Simulation summary

With r2SCAN meta-GGA, we obtain for delta-MoN (P6₃mc, no. 186) a magnetic moment of 0.00 μB per atom. With HSEsol, we obtain for tetragonal Zr₂Ta₂AgAu (P4mm, no. 99) a volume of 18.7 Å³ per atom. Calculations on Rb3LaNp2Te6 (C2/m) with r2SCAN+rVV10 yield an electron mass (along a) of 0.39 m_e, an electron mass (along b) of 0.66 m_e and an electron mass (normal to the ab plane) of 0.78 m_e. Calculations on tetragonal In(101) on a hexagonal MgTe(101̄0) substrate with r2SCAN+rVV10 yield a shortest distance across of 3.00 Å and an interface dipole of -0.722 eV. Calculations on the 121Sb Mössbauer effect in orthorhombic Sr₂Bi₄Sb (Fmmm, no. 69) with r2SCAN+rVV10 yield an isomer shift against InSb (Sb) of -2.62 mm/s, a quadrupole coupling (Sb) of -10.15 mm/s, a field gradient Vzz (Sb) of 23.2 ×10²¹ V/m² and a field gradient's asymmetry (Sb) of 0.05. Calculations on orthorhombic TaRhPt₂ (Amm2, no. 38) with r2SCAN meta-GGA yield a shear modulus of 114 GPa, a Young's modulus of 303 GPa, a Poisson ratio of 0.32, a density of 18.4 g/cm³, a hydrostatic bulk modulus of 288 GPa and a universal anisotropy index of 0.21. With HSE06 hybrid DFT, we obtain for orthorhombic VWO₄ (Pmc2₁, no. 26) a magnetic moment of 0.33 μB per atom. With HSE06 hybrid DFT, we obtain for Ag4Si (I-42m) (remark: without LO-TO splitting) a highest zone-center phonon of 322 cm⁻¹. Calculations on LiMgP (P63mc) with PET-OMat-S (machine-learned potential) yield an elastic constant C44 of 26.17 GPa, a Poisson's ratio (Hill average) of 0.234, a longitudinal speed of sound in a polycrystal of 6.779 km/s, a transverse speed of sound in a polycrystal of 3.993 km/s and an elastic Debye temperature of 500.9 K. With r2SCAN meta-GGA, we obtain for PdNi6 (C2/m) a magnetic moment of 0.68 μB per atom. Calculations on triclinic C₁₄H₁₈Br₂I₂N₂ (P1̄, no. 2) with HSE06 hybrid DFT yield a calculated band gap of 3.50 eV. Calculations on the orthorhombic NbCrP(001) surface (Pnma, no. 62) (terminated by Cr over P) with r2SCAN meta-GGA yield a work function of 4.19 eV. With r2SCAN meta-GGA, we obtain for Sr2MgOsO6 (I4/m) a Curie temperature of 189 K, a mean field temperature of 273 K, a Curie Weiss temperature of 273 K and a magnon bandwidth of 123 meV. With RPA@PBEsol, we obtain for B2 MnRh (remark: doubtful: it includes the strain energy of another functional's geometry) a formation energy of -0.33 eV per atom. With r2SCAN meta-GGA, we obtain for orthorhombic BaAl₄O₇ (Pmn2₁, no. 31) a bulk over shear modulus of 1.17, a longitudinal sound speed of 5.23 km/s, a transverse sound speed of 3.30 km/s, a mean sound speed of 3.63 km/s, a Debye temperature of 455 K and a minimum lattice thermal conductivity of 1.2 W/(m K). With HSE06 hybrid DFT, we obtain for rhombohedral ZnIn2S4 (R3m) a calculated band gap of 1.10 eV. In experiments on it, the band gap is 2.99 eV (single crystal, 91 K, optical absorption). With r2SCAN+rVV10, we obtain for cubic PbTe₂ (Pa3̄, no. 205) (absolute temperature 300 K) a median free path (heat carriers) of 1.7 nm, a median speed (heat carriers) of 0.99 km/s and a median lifetime (heat carriers) of 1.6 ps. Calculations on rhombohedral K₃Bi₃USe₈ (R3̄m, no. 166) with r2SCAN+rVV10 shifted to the HSE06 gap yield an onset of direct absorption at 10 per μm of 3.65 eV, a direct absorption at 589 nm of 0.00 per μm and an efficiency of an ideal solar cell 0.5 μm thick by direct absorption of 5.9 %. Calculations on orthorhombic PdAu₄In₂ (Cmmm, no. 65) with r2SCAN meta-GGA yield a formation energy of -0.24 eV per atom. With r2SCAN meta-GGA, we obtain for tetragonal Rh₂ZnGa (P4/mmm, no. 123) a field gradient Vzz (Ga) of 1.34 ×10²¹ V/m², a field gradient's asymmetry (Ga) of 0.00, a quadrupole coupling size (Ga) of 5.53 MHz and a highest NQR line (Ga) of 2.77 MHz. With HSE06 hybrid DFT, we obtain for rhombohedral Na₄Y₃AsS₈ (R3̄m, no. 166) a calculated band gap with spin-orbit coupling of 2.72 eV. With GAM, we obtain for Mg substituting for Al in Pt3Al (P4/mbm) (1 in 8) (remark: doubtful: it includes the strain energy of another functional's geometry) a substitution energy of 0.87 eV. With r2SCAN+rVV10 shifted to the HSE06 gap, we obtain for monoclinic C₅H₈N₄O (P2₁/c, no. 14) a refractive index at 589 nm (along b) of 1.59, a refractive index at 589 nm (nearly perpendicular to the bc plane) of 1.63 and a refractive index at 589 nm (at 5° from c) of 1.91. With r2SCAN+rVV10, we obtain for monoclinic NiBSe₃ (C2/m, no. 12) a volume of 18.0 Å³ per atom. With r2SCAN+rVV10, we obtain for monoclinic PtNb₈Se₂₀ (C2/m, no. 12) a states at Fermi level with spin-orbit coupling of 0.25 per eV per atom. Calculations on the triclinic Gd₃BiO₇(010) surface (P1̄, no. 2) (terminated by 3 O over Gd, from the bulk band edges) with r2SCAN meta-GGA yield a surface ionization energy of 6.05 eV. Calculations on rhombohedral Rb₂LiGa₃F₁₂ (R3̄m, no. 166) with r2SCAN meta-GGA yield a mean Bader charge (Rb) of 0.94 e, a mean Bader charge (Li) of 0.92 e, a mean Bader charge (Ga) of 2.20 e and a mean Bader charge (F) of -0.79 e. With r2SCAN+rVV10 with HSE06 band edges, we obtain for Fm-3m Mg2Si(111) on R-3m GeSb2Te4(0001) a valence offset (film less substrate) of 0.348 eV and a conduction offset (film less substrate) of 0.658 eV. Calculations on the tetragonal YRhGa₃Ge(101) surface (I4mm, no. 107) with r2SCAN meta-GGA yield a surface energy of 1.17 J/m². Calculations on cubic PtBiAs (P2₁3, no. 198) with r2SCAN meta-GGA yield a permittivity at 633 nm (ε1) of 11 and a permittivity at 633 nm (ε2) of 32. Calculations on tetragonal BaB₂Se₄ (I4/m, no. 87) with r2SCAN+SOC yield a valence spin splitting of 0.00 meV, a valence spin splitting coefficient α of 0.00 eV Å, a conduction spin splitting of 0.00 meV and a conduction spin splitting coefficient α of 0.00 eV Å. With r2SCAN with HSE06 band edges, we obtain for the Ni₅Ga₃/diamond(001) metal-semiconductor junction (remark: this method failed its lab check) an electron barrier of 4.41 eV and a hole barrier of 0.89 eV.